DFT results

r2SCAN run on P1 Pd1 Sr1 (space group P6_3/mmc, #194) finished: constant-volume heat capacity (Cv, 50 K) = 27.9 J/(mol K), constant-volume heat capacity (Cv, 100 K) = 51.3 J/(mol K), constant-volume heat capacity (Cv, 200 K) = 66.6 J/(mol K), constant-volume heat capacity (Cv, 298 K) = 70.8 J/(mol K), constant-volume heat capacity (Cv, 600 K) = 73.8 J/(mol K), constant-volume heat capacity (Cv, 1000 K) = 74.4 J/(mol K)
PBEsol+DMFT run on In7 Ti1 (space group Fm-3m, #225) finished: electronic specific heat coefficient = 16.144 mJ/(mol K²)
r2SCAN run on B2 Ca1 Na3 O6 (space group P-3m1, #164) finished: convex hull distance ΔE_hull = 82 meV/atom, atomisation energy per atom = 5.24 eV atom⁻¹, DOS at EF = 0.32 per eV per atom, unrenormalized Sommerfeld coefficient γ0 = 9.0 mJ/(mol K²), theoretical density = 2.45 g/cm^3
PBEsol+DMFT run on Nb4Au (space group Fmmm) finished: electronic specific heat coefficient = 12.275 mJ/(mol K²)
r2SCAN run on LaGa2 (space group P6/mmm) finished: convex hull distance ΔE_hull = 0.0 meV/atom, atomisation energy per atom = 4.02 eV atom⁻¹, DOS at EF = 0.45 per eV per atom, unrenormalized Sommerfeld coefficient γ0 = 3.21 mJ/(mol K²), theoretical density = 6.44 g/cm^3; vs measured: Sommerfeld coefficient = 5.1 mJ/(mol K²) (specific heat)
PBEsol+DMFT run on epsilon-tricobalt nitride (Co3N) finished: electronic specific heat coefficient = 41.40 mJ/(mol K²)
r2SCAN+rVV10 run on TaS5 (space group P21/m) finished: convex hull distance ΔE_hull = 101 meV/atom, atomisation energy per atom = 4.50 eV atom⁻¹, DOS at EF = 0.27 per eV per atom, unrenormalized Sommerfeld coefficient γ0 = 3.84 mJ/(mol K²), theoretical density = 4.41 g/cm^3, energy of formation including the spin-orbit interaction = -0.538 eV atom⁻¹
PBEsol+DMFT run on Ni1 Pt1 Sr6 (space group P312, #149) finished: electronic specific heat coefficient = 4.528 mJ/(mol K²)
r2SCAN run on Ag1 Au1 (space group Pmma, #51) finished: minimum optical phonon frequency ω_min at the Γ point (imaginary modes negative) = 51.51 cm⁻¹, average linear thermal expansion coefficient at 300 K = 18.12 ×10⁻⁶ K⁻¹, mode-averaged Grüneisen parameter at T = 300 K = 2.934, isobaric heat capacity at 300 K = 51.64 J/(mol K), entropy (298.15 K) = 92.42 J/(mol K); vs measured: Au0.5Ag0.5 (alloy, Fm-3m): linear thermal expansion coefficient = 16.4 10⁻⁶/K (273 to 373 K, weighing in water at several temperatures)
r2SCAN+rVV10, harmonic run on CdAlAsSe (space group R3m) finished: high-to-low edge ratio of the lowest-lying vibrational band gap at the r2SCAN level (1 if no gap opens) = 1.11, zero-point energy (r2SCAN) = 29.7 meV/atom, r²SCAN-calculated S_vib at 298 K = 156.8 J/(mol K)
PBEsol+DMFT run on Cu1 Ru1 Sr1 Zn1 (space group R3m, #160) finished: electronic specific heat coefficient = 4.604 mJ/(mol K²)
r2SCAN run on B2 Hf1 Mn4 (space group Cmmm, #65) finished: convex hull distance ΔE_hull = 108 meV/atom, atomisation energy per atom = 4.87 eV atom⁻¹, DOS at EF = 0.39 per eV per atom, unrenormalized Sommerfeld coefficient γ0 = 6.51 mJ/(mol K²), theoretical density = 8.72 g/cm^3, energy of formation including the spin-orbit interaction = -0.351 eV atom⁻¹
PBEsol+DMFT run on Ba1 Fe1 La1 Mg2 (space group P4/mmm, #123), chemically ordered, Pmmm finished: electronic specific heat coefficient = 13.345 mJ/(mol K²)
r2SCAN run on Y2Al3Sn4 (space group Cmce) finished: convex hull distance ΔE_hull = 127 meV/atom, atomisation energy per atom = 3.86 eV atom⁻¹, DOS at EF = 0.32 per eV per atom, unrenormalized Sommerfeld coefficient γ0 = 6.84 mJ/(mol K²), theoretical density = 5.78 g/cm^3, energy of formation including the spin-orbit interaction = -0.299 eV atom⁻¹
r2SCAN run on Ag2 Hf1 Mg1 (space group Fm-3m, #225) finished: minimum optical phonon frequency ω_min at the Γ point (imaginary modes negative) = 97.58 cm⁻¹, average linear thermal expansion coefficient at 300 K = 12.49 ×10⁻⁶ K⁻¹, mode-averaged Grüneisen parameter at T = 300 K = 1.843, isobaric heat capacity at 300 K = 99.00 J/(mol K), entropy (298.15 K) = 161.88 J/(mol K)
r2SCAN run on Ag5Sb (space group C2/m) finished: convex hull distance ΔE_hull = 58 meV/atom, atomisation energy per atom = 2.76 eV atom⁻¹, DOS at EF = 0.31 per eV per atom, unrenormalized Sommerfeld coefficient γ0 = 4.32 mJ/(mol K²), theoretical density = 9.78 g/cm^3, energy of formation including the spin-orbit interaction = 0.060 eV atom⁻¹
r2SCAN run on Nb1 Rh1 Si1 (space group Pnma, #62) finished: S_vib(50 K) = 3.6 J/(mol K), S_vib(100 K) = 18.6 J/(mol K), S_vib(200 K) = 50.7 J/(mol K), S_vib(298 K) = 75.6 J/(mol K), S_vib(600 K) = 124.2 J/(mol K), S_vib(1000 K) = 161.7 J/(mol K)
r2SCAN run on Cr1 Ir6 Ru5 (space group Cmmm, #65) finished: convex hull distance ΔE_hull = 56 meV/atom, atomisation energy per atom = 6.54 eV atom⁻¹, DOS at EF = 0.89 per eV per atom, unrenormalized Sommerfeld coefficient γ0 = 25.1 mJ/(mol K²), theoretical density = 17.14 g/cm^3, energy of formation including the spin-orbit interaction = -0.070 eV atom⁻¹
r2SCAN run on La4 Pt1 (space group I4/m, #87) finished: convex hull distance ΔE_hull = 77 meV/atom, atomisation energy per atom = 4.77 eV atom⁻¹, DOS at EF = 0.77 per eV per atom, unrenormalized Sommerfeld coefficient γ0 = 9.05 mJ/(mol K²), theoretical density = 7.48 g/cm^3, energy of formation including the spin-orbit interaction = -0.474 eV atom⁻¹
r2SCAN+U run on Fe1 Li1 Mn1 O4 (space group Imma, #74) finished: constant-volume heat capacity (Cv, 50 K) = 8.4 J/(mol K), constant-volume heat capacity (Cv, 100 K) = 33.6 J/(mol K), constant-volume heat capacity (Cv, 200 K) = 92.4 J/(mol K), constant-volume heat capacity (Cv, 298 K) = 126.7 J/(mol K), constant-volume heat capacity (Cv, 600 K) = 160.3 J/(mol K), constant-volume heat capacity (Cv, 1000 K) = 169.4 J/(mol K)
r2SCAN run on Cu8 In3 Sn1 (space group P3m1, #156) finished: convex hull distance ΔE_hull = 51 meV/atom, atomisation energy per atom = 3.45 eV atom⁻¹, DOS at EF = 0.21 per eV per atom, unrenormalized Sommerfeld coefficient γ0 = 6.0 mJ/(mol K²), theoretical density = 9.05 g/cm^3, energy of formation including the spin-orbit interaction = 0.020 eV atom⁻¹
r2SCAN run on Hf2 Mn1 Sb5 Zr8 (space group I422, #97) finished: convex hull distance ΔE_hull = 5 meV/atom, atomisation energy per atom = 5.32 eV atom⁻¹, DOS at EF = 0.68 per eV per atom, unrenormalized Sommerfeld coefficient γ0 = 25.4 mJ/(mol K²), theoretical density = 8.38 g/cm^3, energy of formation including the spin-orbit interaction = -0.679 eV atom⁻¹
PET-OMAD-S (machine-learned potential) run on LuTlTe2 (space group R-3m) finished: entropy (298.15 K) = 213.76 J/(mol K)
PBEsol+DMFT run on Mn1 Mo1 Ni2 (space group I4/mmm, #139) finished: electronic specific heat coefficient = 45.36 mJ/(mol K²)
r2SCAN run on Au3 Na5 (space group I4/mcm, #140) finished: convex hull distance ΔE_hull = 27 meV/atom, atomisation energy per atom = 2.24 eV atom⁻¹, DOS at EF = 0.29 per eV per atom, unrenormalized Sommerfeld coefficient γ0 = 5.52 mJ/(mol K²), theoretical density = 6.36 g/cm^3, energy of formation including the spin-orbit interaction = -0.265 eV atom⁻¹
PBEsol+DMFT run on TaNbVN3 (space group P3m1), +1.5% biaxial strain in the (0001) plane finished: electronic specific heat coefficient = 1.164 mJ/(mol K²)
r2SCAN run on Ni3 Rh1 Sb4 Sr2 (space group P-4m2, #115) finished: convex hull distance ΔE_hull = 15 meV/atom, atomisation energy per atom = 3.93 eV atom⁻¹, DOS at EF = 0.63 per eV per atom, unrenormalized Sommerfeld coefficient γ0 = 14.8 mJ/(mol K²), theoretical density = 7.44 g/cm^3, energy of formation including the spin-orbit interaction = -0.612 eV atom⁻¹
r2SCAN+rVV10 run on Br1 K8 O4 (space group C2/m, #12) finished: convex hull distance ΔE_hull = 110 meV/atom, atomisation energy per atom = 2.78 eV atom⁻¹, DOS at EF = 0.87 per eV per atom, unrenormalized Sommerfeld coefficient γ0 = 26.5 mJ/(mol K²), theoretical density = 1.83 g/cm^3
r2SCAN run on YbNiSi2 (space group Cmcm) finished: constant-volume heat capacity (Cv, 50 K) = 21.6 J/(mol K), constant-volume heat capacity (Cv, 100 K) = 50.0 J/(mol K), constant-volume heat capacity (Cv, 200 K) = 79.2 J/(mol K), constant-volume heat capacity (Cv, 298 K) = 89.2 J/(mol K), constant-volume heat capacity (Cv, 600 K) = 96.8 J/(mol K), constant-volume heat capacity (Cv, 1000 K) = 98.8 J/(mol K)
PBEsol+DMFT run on ZrIrNiAl (space group F-43m), (110) surface, 4.4 Å film finished: electronic specific heat coefficient = 7.840 mJ/(mol K²)
r2SCAN+rVV10 run on amorphous Si86B14 oxide (remark: a learned potential made the glass) finished: vibrational entropy at 300 K = 1.66 k_B per atom, zero-point vibrational energy = 108 meV/atom
r2SCAN run on Mn2CrGa (space group P4/mmm) finished: convex hull distance ΔE_hull = 38 meV/atom, atomisation energy per atom = 3.31 eV atom⁻¹, DOS at EF = 0.45 per eV per atom, unrenormalized Sommerfeld coefficient γ0 = 4.24 mJ/(mol K²), theoretical density = 6.64 g/cm^3